First-principles data

According to WC, AuSn (P2_1/m) (remark: doubtful: it relaxed to a cell whose proportions differ from the given one's by over 8%) has a volume of 22 Å³/atom. In the lab, AuSn (P63/mmc) shows a volume of 22.35 Å³/atom (diffraction). At the r2SCAN level, TiMo(PO4)3 (R3c) shows a volume of 14 Å³/atom. According to r2SCAN+rVV10, TiNb2 (P21/m) has a volume of 18 Å³/atom. According to r2SCAN, Hg2S2O7 (C2) has a volume of 20 Å³/atom. According to HSE06, Mn3NP (Cmcm) (spins alternating (100) planes) has a volume of 14 Å³/atom. At the r2SCAN level, K2TiH6 (P-62m) shows a volume of 11 Å³/atom. At the rev-vdW-DF2 level, W2SSe2Te (P3m1) ((0001) biaxial strain, ε = +0.8%) shows a volume of 21 Å³/atom. At the r2SCANh level, La7Ti8RuSb8O48 (C2) shows a volume of 13 Å³/atom. At the PET-OMat-S (machine-learned potential) level, W2RuCo5 (Amm2) (+1.5% uniaxial strain along [010]) shows a volume of 12 Å³/atom. At the r2SCAN level, Na2Cd2IrO6 (C2/m) shows a volume of 13 Å³/atom. At the r2SCAN level, Ca3PtAl3Sn2 (P-62m) shows a volume of 22 Å³/atom. According to r2SCAN+rVV10, Pa2PBr2 (C2/m) has a volume of 27 Å³/atom. At the HSE06 level, Cs2KRbO4Cl2 (Cm) shows a volume of 29 Å³/atom. According to SevenNet-0 (machine-learned potential), YAsO4 (I4_1/amd) has a volume of 11 Å³/atom. In the lab, YAsO4 (I41/amd) shows a volume of 12.40 Å³/atom (diffraction). According to SG4, Ir4CuAl3 (Pmmm) has a volume of 13 Å³/atom. According to PET-OMat-S (machine-learned potential), Sr4TiCoO8 (Cmmm) has a volume of 13 Å³/atom. At the r2SCAN+U+rVV10 level, γ-Fe2WO6 shows a volume of 10 Å³/atom. Experimentally, Fe2WO6 (Pbcn) has a volume of 10.59 Å³/atom (diffraction). At the r2SCAN+D3(BJ)-ATM level, KRhS2 (P-3m1) shows a volume of 20 Å³/atom. At the HSE06 level, Ca2Pt3Ag (R-3m) shows a volume of 19 Å³/atom. At the HSE06+D3(BJ) level, ICl (P2_1/c) shows a volume of 33 Å³/atom. Measurements on ICl (P21/c) find a volume of 35.72 Å³/atom (diffraction). According to r2SCAN, Mn2Co3Al (Cmmm) has a volume of 11 Å³/atom. According to r2SCAN, Cs2CdZnF6 (Fm-3m) has a volume of 16 Å³/atom. According to r2SCAN+D3(BJ), BiSb7O12 (P1) (remark: doubtful: it relaxed to a cell whose proportions differ from the given one's by over 8%) has a volume of 17 Å³/atom. According to r2SCAN+SOC, BaCu2P4 (I4/mmm) has a volume of 19 Å³/atom.